DFT results

CsTmS2 [#166] / r²SCAN+rVV10 / isochoric molar heat capacity at 50 K 36.4 J/(mol K) / isochoric molar heat capacity at 100 K 65.6 J/(mol K) / isochoric molar heat capacity at 200 K 88.0 J/(mol K) / isochoric molar heat capacity at 298 K 94.0 J/(mol K) / isochoric molar heat capacity at 600 K 98.4 J/(mol K) / isochoric molar heat capacity at 1000 K 99.2 J/(mol K)
Hf2Ga [#140] / r2SCAN meta-GGA / E_hull 0.0 meV/atom / cohesive energy per atom 5.65 eV atom⁻¹ / DOS at the Fermi level 0.83 per eV per atom / band value of the electronic specific heat coefficient 5.85 mJ/(mol K²) / density 12.06 g/cm^3 / ΔHf (incl. SOC) -0.466 eV atom⁻¹
CdO [P63/mmc] / DFT (PBEsol) / frequency of the lowest Γ-point optical mode (negative values denote imaginary frequencies) 91.36 cm^-1 / directionally averaged linear coefficient of thermal expansion (CTE) at 300 K 8.790 ppm/K / average Grüneisen parameter at 300 K 1.302 / isobaric heat capacity Cp at T = 300 K 44.18 J/(mol K) / S at 298.15 K 56.92 J/(mol K); vs experimental value: CdO (B1, Fm-3m): heat capacity 43.43 J/(mol K) (298 K); CdO (Fm-3m): linear thermal expansion coefficient 14 10⁻⁶/K (300 K, handbook value); CdO (monteponite, Fm-3m): standard entropy 54.8 J/(mol K) (298.15 K)
Sc4Ru3Ag [P4/mmm] / r2SCAN meta-GGA / E_hull 10 meV/atom / cohesive energy per atom 5.28 eV atom⁻¹ / DOS at the Fermi level 0.47 per eV per atom / band value of the electronic specific heat coefficient 8.88 mJ/(mol K²) / density 7.22 g/cm^3
SrBrCl [#216] / PET-OMAD-S (machine-learned potential) / directionally averaged linear coefficient of thermal expansion (CTE) at 300 K 27.47 ppm/K / average Grüneisen parameter at 300 K 2.069 / isobaric heat capacity Cp at T = 300 K 76.71 J/(mol K) / S at 298.15 K 131.34 J/(mol K)
PdAg [#59] / r2SCAN meta-GGA / frequency of the lowest Γ-point optical mode (negative values denote imaginary frequencies) 70.64 cm^-1 / directionally averaged linear coefficient of thermal expansion (CTE) at 300 K 14.38 ppm/K / average Grüneisen parameter at 300 K 2.398 / isobaric heat capacity Cp at T = 300 K 50.48 J/(mol K) / S at 298.15 K 78.46 J/(mol K)
Ca6Rh2Pd [Immm] / r2SCAN meta-GGA / E_hull 50 meV/atom / cohesive energy per atom 3.42 eV atom⁻¹ / DOS at the Fermi level 0.49 per eV per atom / band value of the electronic specific heat coefficient 10.35 mJ/(mol K²) / density 3.81 g/cm^3
V3Zn3C [#227] / r2SCAN meta-GGA / E_hull 3 meV/atom / cohesive energy per atom 4.02 eV atom⁻¹ / DOS at the Fermi level 0.32 per eV per atom / band value of the electronic specific heat coefficient 5.18 mJ/(mol K²) / density 7.03 g/cm^3
Mn17Fe12 [#217] / r2SCAN meta-GGA / E_hull 112 meV/atom / cohesive energy per atom 3.71 eV atom⁻¹ / DOS at the Fermi level 0.57 per eV per atom / band value of the electronic specific heat coefficient 38.6 mJ/(mol K²) / density 6.99 g/cm^3
Eu2Cu5Al5 [#47] / r2SCAN meta-GGA / E_hull 0.0 meV/atom / cohesive energy per atom 3.85 eV atom⁻¹ / DOS at the Fermi level 0.58 per eV per atom / band value of the electronic specific heat coefficient 16.4 mJ/(mol K²) / density 6.23 g/cm^3
CrSbS [#198] / r2SCAN meta-GGA / isochoric molar heat capacity at 50 K 15.9 J/(mol K) / isochoric molar heat capacity at 100 K 40.5 J/(mol K) / isochoric molar heat capacity at 200 K 62.4 J/(mol K) / isochoric molar heat capacity at 298 K 68.7 J/(mol K) / isochoric molar heat capacity at 600 K 73.2 J/(mol K) / isochoric molar heat capacity at 1000 K 74.1 J/(mol K)
Ca6RhAu2 [P-62m] / r2SCAN meta-GGA / E_hull 0.0 meV/atom / cohesive energy per atom 3.32 eV atom⁻¹ / DOS at the Fermi level 0.39 per eV per atom / band value of the electronic specific heat coefficient 8.28 mJ/(mol K²) / density 5.01 g/cm^3 / ΔHf (incl. SOC) -0.572 eV atom⁻¹
YbNi2Si2 [#139] / r2SCAN meta-GGA / E_hull 0.0 meV/atom / cohesive energy per atom 4.91 eV atom⁻¹ / DOS at the Fermi level 1.10 per eV per atom / band value of the electronic specific heat coefficient 12.90 mJ/(mol K²) / density 7.85 g/cm^3 / ΔHf (incl. SOC) -0.787 eV atom⁻¹
Pt-substituted Cu10Sn3 (4 of 20 Cu sites) / r2SCAN meta-GGA (remark: it fails the test of stability) / reaction volume change ΔV/V0 (elements → compound) -8.18 % / ΔHf -0.144 eV/atom / energy above competing phases 0.083 eV/atom
Ca3Mg [#194] / PET-OMAD-S (machine-learned potential) / directionally averaged linear coefficient of thermal expansion (CTE) at 300 K 24.85 ppm/K / average Grüneisen parameter at 300 K 1.302 / isobaric heat capacity Cp at T = 300 K 99.60 J/(mol K) / S at 298.15 K 161.44 J/(mol K)
H-phase Ti2AlC, element: Al / r²SCAN, harmonic / r2SCAN ratio of the top to the bottom of the first phonon gap (1 if gapless) 1.02 / r2SCAN zero-point vibrational energy 65.6 meV/atom / vib. entropy (298 K, r2SCAN) 71.6 J/(mol K) / Al phonon band center from r2SCAN 225 cm^-1 / Al-sublattice mean force constant at the r2SCAN level 87 N/m / r2SCAN rms vibrational amplitude of Al per Cartesian direction at 0 K 0.0551 angstrom
Cu3Al [#71] / r2SCAN meta-GGA / E_hull 2 meV/atom / cohesive energy per atom 4.01 eV atom⁻¹ / DOS at the Fermi level 0.30 per eV per atom / band value of the electronic specific heat coefficient 2.84 mJ/(mol K²) / density 7.50 g/cm^3
Li2AgUSe4 [#10] / r2SCAN meta-GGA / E_hull 35 meV/atom / cohesive energy per atom 3.85 eV atom⁻¹ / DOS at the Fermi level 0.42 per eV per atom / band value of the electronic specific heat coefficient 8.00 mJ/(mol K²) / density 6.35 g/cm^3 / ΔHf (incl. SOC) -1.156 eV atom⁻¹
TiSn2 [#70] / r²SCAN+DMFT at 600 K with a fixed double counting / DMFT magnetic-ion character of the band-edge states (lesser of the two edge values, 0 if there is no gap or a broad band defines it) 0.00 % / electronic heat capacity coefficient by DMFT 5.643 mJ/(mol K²)
K2YF5 [Pnma] / r2SCAN meta-GGA / vibrational entropy at 50 K 19.2 J/(mol K) / vibrational entropy at 100 K 68.0 J/(mol K) / vibrational entropy at 200 K 160.0 J/(mol K) / vibrational entropy at 298 K 228.0 J/(mol K) / vibrational entropy at 600 K 359.2 J/(mol K) / vibrational entropy at 1000 K 459.2 J/(mol K)
Sr6ZrO8 [#225] / r²SCAN, harmonic / vib. entropy (298 K, r2SCAN) 375 J/(mol K) / frequency of the top phonon branch at Γ at the r2SCAN level, ignoring LO-TO splitting 571 cm^-1 / frequency of the leading phonon instability in r²SCAN (negative, 0 if no mode is unstable) 0 cm^-1 / lowest zone-center optical phonon frequency from r2SCAN (imaginary modes shown as negative) 70 cm^-1 / average phonon frequency (r2SCAN) 257 cm^-1 / r2SCAN zero-point vibrational energy 47.9 meV/atom
amorphous Zn70Zr30 oxide / r²SCAN+rVV10 (remark: a learned potential made the glass) / S_vib(300 K) 2.69 k_B per atom / ZPVE 60.4 meV/atom
Sr2PtAl [Amm2] / r2SCAN meta-GGA / E_hull 72 meV/atom / cohesive energy per atom 3.87 eV atom⁻¹ / DOS at the Fermi level 0.61 per eV per atom / band value of the electronic specific heat coefficient 5.76 mJ/(mol K²) / density 5.50 g/cm^3 / ΔHf (incl. SOC) -0.639 eV atom⁻¹
ZnAl5S8 [F-43m] / r2SCAN meta-GGA / E_hull 65 meV/atom / cohesive energy per atom 4.20 eV atom⁻¹ / DOS at the Fermi level 0.17 per eV per atom / band value of the electronic specific heat coefficient 5.5 mJ/(mol K²) / density 3.01 g/cm^3
Ta5Nb4Au2 [#2] / r2SCAN meta-GGA / E_hull 75 meV/atom / cohesive energy per atom 6.61 eV atom⁻¹ / DOS at the Fermi level 0.88 per eV per atom / band value of the electronic specific heat coefficient 22.9 mJ/(mol K²) / density 14.18 g/cm^3 / ΔHf (incl. SOC) -0.045 eV atom⁻¹
V3Mn2Co [#123] / PBEsol+DMFT / Sommerfeld parameter γ 37.248 mJ/(mol K²)
MnRuSi2 [#4] / PBEsol+DMFT / Sommerfeld parameter γ 14.236 mJ/(mol K²)
Zr2IrPtCu2Al2 [#115] / r2SCAN meta-GGA / E_hull 67 meV/atom / cohesive energy per atom 5.65 eV atom⁻¹ / DOS at the Fermi level 0.54 per eV per atom / band value of the electronic specific heat coefficient 10.16 mJ/(mol K²) / density 9.91 g/cm^3 / ΔHf (incl. SOC) -0.745 eV atom⁻¹
Nb2C [P-3m1] / PBEsol+DMFT / Sommerfeld parameter γ 2.931 mJ/(mol K²); vs experimental value: NbC0.5 (alloy, orthorhombic): Sommerfeld coefficient 0.839 mJ/(mol K²)
VPd5 [#65] / r2SCAN meta-GGA / E_hull 0.0 meV/atom / cohesive energy per atom 4.42 eV atom⁻¹ / DOS at the Fermi level 1.03 per eV per atom / band value of the electronic specific heat coefficient 14.58 mJ/(mol K²) / density 11 g/cm^3
La3Cu3Ga2 [#63] / r2SCAN meta-GGA / E_hull 46 meV/atom / cohesive energy per atom 4.03 eV atom⁻¹ / DOS at the Fermi level 0.96 per eV per atom / band value of the electronic specific heat coefficient 18.08 mJ/(mol K²) / density 6.92 g/cm^3
Ti5Ni4Zn [#123] / r2SCAN meta-GGA / E_hull 60 meV/atom / cohesive energy per atom 4.66 eV atom⁻¹ / DOS at the Fermi level 0.82 per eV per atom / band value of the electronic specific heat coefficient 19.3 mJ/(mol K²) / density 6.45 g/cm^3